Computed values

Compound  Space group  System  Method  Mean atomic volume [Å^3/atom]  measured
rhombohedral lithium iron chromium oxide Li2FeCrO4  R-3m  -  r2SCAN+U  8.9  -
monoclinic zinc mercury cadmium telluride ZnHg3Cd4Te8  C2  -  PET-OMat-S (machine-learned potential)  35.7  -
monoclinic Sr3MgGe2O8  P2_1/c  -  r2SCAN meta-GGA  15.4  -
monoclinic Rb2Tl3InCr6O24  Cm  -  r2SCAN+rVV10  16.1  -
tetragonal beryllium chromate  I-4  spin-unpolarized  DFT (PBE)  16.9  -
tetragonal scandium aluminum nitride ScAlN2  P-4m2  -  DFT (PBEsol)  12.3  -
tetragonal TiSnPo  P4/nmm  -  r2SCAN+rVV10  23.4  -
trigonal intermetallic Ag2CuAl  P3m1  -  DFT (PBE)  15.9  -
2H-silicon carbide  -  (11-20) biaxial strain, ε = +0.8%  DFT (PBEsol)  10.5  unstrained SiC (P63mc): volume = 10.34 Å³/atom (diffraction)
hexagonal niobium carbide  P-6m2  -  DFT (PBE)  11.6  NbC (Fm-3m): volume = 11.16 Å³/atom (diffraction)
tetragonal barium iridium niobium oxide Ba2IrNbO6  P4/mmm  -  r2SCAN meta-GGA  13.5  -
monoclinic tungsten selenide WSe4  Cm  -  r2SCAN+D4  24.3  -
ecandrewsite (zinc metatitanate)  -  -  r2SCANh  10.2  -
SnSi2S6  Fdd2  -  r2SCAN+rVV10  25.1  -
monoclinic lithium palladium antimonide Li2PdSb2  P2_1/c  -  r2SCAN meta-GGA  21.7  -
cubic intermetallic Cr3Mo  Fm-3m  -  LAK  13.0  -
Fe2Pt3Ni3  Pmm2  +0.8% biaxial strain in the (001) plane  EAM (force field)  12.3  -
orthorhombic barium tantalum molybdenum oxide Ba2TaMoO6  Pmma  -  r2SCAN meta-GGA  13.8  -
orthorhombic lithium aluminum fluoride Li2AlF5  Immm  -  r2SCAN meta-GGA  10.9  -
NaTcO4  Fd-3m  -  r2SCAN meta-GGA  16.5  -
LaPb3  Pm-3m  -  r2SCAN+D3(BJ)  29.5  volume = 29.52 Å³/atom (diffraction)
K2MgSn  Cmcm  no spin  r2SCAN meta-GGA  39.1  -
NiAl2  P-3m1  -  RPBE  14.2  -
hexagonal GdHS  P6_3/mmc  -  r2SCAN meta-GGA  15.7  -